Calculations on melt-quenched amorphous Ni7W3 with r²SCAN (remark: a learned potential made the glass) yield a volumetric mass density of 13.133 g cm⁻³ and a formation energy E_f of 0.134 eV/atom.

Experimentally, ScAuSi (P-6m2) has a volume of 17.42 Å³/atom (diffraction). With r²SCAN, we obtain for ScAuSi (#216) a volume per atom of 19.4 Å3/atom.

With LDA, we obtain for yttrium tribromide (#176) a hole effective mass (harmonic mean over directions) of 1.104 m0.

With r²SCAN, we obtain for TmAu4 (I4/m) a stiffness coefficient c11 of 160 GPa, a stiffness coefficient c12 of 119 GPa, a stiffness coefficient c13 of 120 GPa, a stiffness coefficient c33 of 163 GPa, a stiffness coefficient c44 of 54.3 GPa and a stiffness coefficient c66 of 44.6 GPa.

Calculations on Hf2CoNiSi4 (#6) with PBEsol yield an electronic density of states near the Fermi level (within about 0.4 eV) of 0.348 states/eV per atom.

Measurements on Cd2V2O7 (P-1) find a volume of 12.79 Å³/atom (296 K, diffraction). Calculations on cadmium pyrovanadate (#2) with r²SCAN yield a volume per atom of 12.8 Å3/atom.

With r²SCAN, we obtain for ordered Mg0.5Hg0.5S (#115) (T = 300 K) a lattice component of thermal conductivity (κ_l) of 2.4 W/m·K, a lattice thermal conductivity κ_l in the absence of isotopic disorder of 2.5 W/m·K, a polycrystalline lattice thermal conductivity (100 nm grain size) of 2.0 W/m·K, a lattice component of thermal diffusivity of 1.6 mm²/s, a C_V/V of 1.55 MJ/(m³ K) and a heat-capacity-weighted anharmonic linewidth (% of frequency) of 4.1.

Calculations on glassy aluminum yttrium tantalum oxide (Y/(Al+Y+Ta) = 0.22, Ta/(Al+Y+Ta) = 0.19) with r2SCAN with HSE06's shift (remark: a learned potential made the glass) yield a theoretical Tauc optical gap of 5.346 eV and a n(633 nm) of 1.850.

With r²SCAN, we obtain for Ta3Nb4Mn (#123) a largest sphere-integrated spin magnetic moment of 2.84 μB.

With r2SCAN+SOC, we obtain for electrons as charge carriers in Zn2Sn2Sb3P (#5) (remark: The undoped crystal's own electrons and holes change the coefficient by 10 μV/K or more up to 10¹⁹ per cm³ at 600 K and up to 10¹⁹ at 900 K, and the second set's often at heavier doping and lower temperature too. Those values hang on the gap, and on giving electrons and holes the same relaxation time. r2SCAN usually makes a gap too narrow. HSE06 gives these bands a gap of 0.55 eV) a maximum power factor divided by relaxation time at 300 K of 11 ×10¹⁰ W/(m K² s), a maximum power factor divided by relaxation time at 600 K of 36 ×10¹⁰ W/(m K² s) and a maximum power factor divided by relaxation time at 900 K of 64 ×10¹⁰ W/(m K² s).

Calculations on a film of InSe (0001) [P-6m2] on hexagonal MoTe2 (0001), fit 2 with r2SCAN+rVV10 with HSE06 band edges yield a valence-band offset (film minus the substrate) of -0.443 eV and a conduction-band offset (film minus the substrate) of -0.550 eV.

Calculations on BiIrS2 (#166) with r²SCAN yield a PDOS(E_F) of bismuth 6s orbitals per eV per atom of Bi of 0.032, a PDOS(E_F) of bismuth 6p orbitals per eV per atom of Bi of 0.42, a PDOS(E_F) of iridium 5d orbitals per eV per atom of Ir of 0.091 and a PDOS(E_F) of sulfur 3p orbitals per eV per atom of S of 0.044.

Calculations on MgMnO2 (Pmmn) with HSE06 yield a largest sphere-integrated Mn moment magnitude of 4.21 μB.

With r²SCAN, we obtain for EuCu2Ge2 (I4/mmm) a shear modulus of 51.9 GPa, a modulus of elasticity in tension of 131 GPa, a lateral contraction ratio ν of 0.26, a ρ_calc of 7.98 g cm⁻³, a bulk modulus of 89.2 GPa and a universal elastic anisotropy (A_U) of 0.25.

With r²SCAN, we obtain for Hf4Ru5Al (#123) an electric field gradient (EFG) V_zz at aluminum nuclei of -1.24 ×10²¹ V/m², an Al quadrupolar asymmetry parameter η_Q of 0.00, an abs(C_Q) for Al of 4.41 MHz and a max. NQR freq. (Al) of 1.32 MHz.

Calculations on CaBiF5 (#14) with HSE06 yield a theoretical band gap E_g of 6.03 eV.

Calculations on Y2Be2GeO7 (#113) with r²SCAN yield a √⟨u²⟩ per Cartesian component for Y at 298 K of 0.065 Å, a √⟨u²⟩ per Cartesian component for Be at 298 K of 0.070 Å, a √⟨u²⟩ per Cartesian component for Ge at 298 K of 0.057 Å and a √⟨u²⟩ per Cartesian component for O at 298 K of 0.075 Å.

With r2SCAN with HSE06 band edges, we obtain for a calcium vacancy in calcium carbodiimide (#166) a zero-phonon energy for electron capture at a centre of charge -1 of 3.36 eV, a Franck–Condon shift for electron capture at charge -1 of 0.78 eV, a ⟨ħω⟩ (e⁻ capture, initial q = -1) of 68 meV, a Huang–Rhys factor (lower bound) for electron capture in the -1 charge state of 11.5, a classical NMP barrier (e⁻ capture, initial charge state -1) of 2.15 eV and a photoluminescence peak energy for radiative recombination of a conduction-band electron with the defect in charge state -1 of 2.58 eV.

Calculations on SrCaCu3 (#63) with r²SCAN yield a minimum Cu–Cu interatomic distance of 2.44 Å, a first-neighbor distance r(Ca–Cu) of 2.98 Å and a first-neighbor distance r(Sr–Cu) of 3.22 Å.

With rVV10, we obtain for Co4Pt3Ni3 (#156) an electronic density of states near the Fermi level (within about 0.2 eV) of 1.178 states/eV per atom, a spin polarization ratio near the Fermi energy of -67.26 % and a highest spin magnetic moment among all atomic sites of 1.842 μB.

Calculations on CaZrRh4 (#216) with r²SCAN yield a minimum Rh–Rh interatomic distance of 2.61 Å, a first-neighbor distance r(Ca–Rh) of 3.06 Å and a first-neighbor distance r(Zr–Rh) of 3.06 Å.

Calculations on AgCd2InS4 (#121) (-4.5% (001) biaxial strain, out-of-plane dimension fixed) with r²SCAN yield an elastic strain energy of 44.54 meV atom⁻¹ and an average of the two in-plane principal stresses (tension taken as positive) of -7.006 GPa.

Calculations on In2AlP3 (#119) with r²SCAN yield a maximum longitudinal piezoelectric coefficient e_33* of 0.02 C m⁻², a maximum longitudinal piezoelectric strain coefficient of 0.2 pC/N, a largest piezoelectric shear constant d of 0.6 pC/N, a magnitude of the hydrostatic piezoelectric coefficient d_h of 0.0 pC/N, a piezoelectric voltage constant g_33 maximized over crystal orientation of 1.9 mV m/N and a largest squared electromechanical coupling coefficient for thickness vibration of 0.0 %.

With r²SCAN, we obtain for Hf4Ga3 (#191) a PDOS(E_F) of hafnium 5d orbitals per eV per atom of Hf of 0.38, a PDOS(E_F) of gallium 4s orbitals per eV per atom of Ga of 0.009 and a PDOS(E_F) of gallium 4p orbitals per eV per atom of Ga of 0.077.

Calculations on Ta5Si3 (211) on top of La2BiO2 (101) with r2SCAN+rVV10 yield a work of separation W_sep of 2.00 J m-2, a shortest film–substrate distance of 2.02 Å and a Φ(film) − Φ(substrate) of 1.22 eV.

With r2SCAN, for the best-conducting or the mean polarisation, we obtain for V6FeGe (#200) (remark: above a zero of ε1 at 0.69 eV that is too damped to count) a lowest plasmon energy for the most conductive or the average polarisation of 20.39 eV.

Calculations on substitutional germanium paired with substitutional gold in elemental silicon-I with r²SCAN (remark: at or just beyond a band edge in HSE06) yield an ε(+/2+) − E_v of -0.14 eV and an ε(2-/-) − E_v of 0.97 eV.

Calculations on C15H24Cl2FeN24O8 (#146) with r2SCAN+rVV10 yield an electric field gradient (EFG) V_zz at iron nuclei of -0.44 ×10²¹ V/m² and a Fe quadrupolar asymmetry parameter η_Q of 0.00.

With r²SCAN, we obtain for K2Cu(SO4)2·6H2O (P21/c) an electron effective mass along a of 45 m0.

With r²SCAN, we obtain for Y2MgPd4Ge3 (#115) an ε_2^inter(3 eV) of 9.2 and an ε_2^inter(5 eV) of 6.4.

Calculations on SrPd6Ga12 (#166) with r²SCAN yield an ε_2^inter(3 eV) of 12 and an ε_2^inter(5 eV) of 6.6.

Calculations on TaW5Mo2 (#139) with r2SCAN+SOC yield a formation energy from the elements of -0.05 eV/atom.